Q: What does r²SCAN+rVV10 give for AuBi$_{2}$ (space group Pa$\bar{3}$, cubic)?
A: The cell volume per atom is 28 Å³ per atom.

Task: estimate the vdW-DF-cx result for Rb$_{4}$HCl$_{2}$Br (space group P2/m, monoclinic).
Answer: cell volume per atom 35 Å³ per atom

Task: estimate the r2SCAN result for CaAl$_{2}$Ge$_{2}$ (space group P$\bar{3}$m1, trigonal).
Answer: cell volume per atom 22 Å³ per atom
Experimentally, CaAl2Ge2 (P-3m1) has a volume of 21.68 Å³/atom (293 K, diffraction).

Q: What does r²SCAN+rVV10 give for NaSn$_{2}$P$_{2}$ (space group R$\bar{3}$m, rhombohedral)?
A: The cell volume per atom is 24 Å³ per atom.

Task: estimate the SCAN+rVV10 result for YRhTe (space group F$\bar{4}$3m, cubic).
Answer: cell volume per atom 22 Å³ per atom

Q: What does r2SCAN give for Co4Ga3Sn (space group P4/mmm) (-1.5% uniaxial strain along [100])?
A: The cell volume per atom is 12 Å³ per atom.

Task: estimate the r2SCAN result for YFeIrSi$_{2}$ (space group I$\bar{4}$m2, tetragonal).
Answer: cell volume per atom 16 Å³ per atom

Q: What does r²SCAN+rVV10 give for Ba$_{2}$H$_{2}$Po (space group I4/mmm, tetragonal)?
A: The cell volume per atom is 27 Å³ per atom.

Task: estimate the PBEsol result for Sr$_{3}$Cu$_{2}$Fe$_{2}$O$_{5}$S$_{2}$ (space group I4/mmm, tetragonal) (+2% equibiaxial strain in (001)).
Answer: cell volume per atom 14 Å³ per atom

Task: estimate the r²SCAN+U result for SrPuBr$_{6}$ (space group R$\bar{3}$, rhombohedral).
Answer: cell volume per atom 36 Å³ per atom

Task: estimate the PBEsol result for Li2Al2GeO6 (space group C2/m).
Answer: cell volume per atom 9 Å³ per atom

Q: What does r2SCAN give for Rh2CrGe (space group I4/mmm)?
A: The cell volume per atom is 14 Å³ per atom.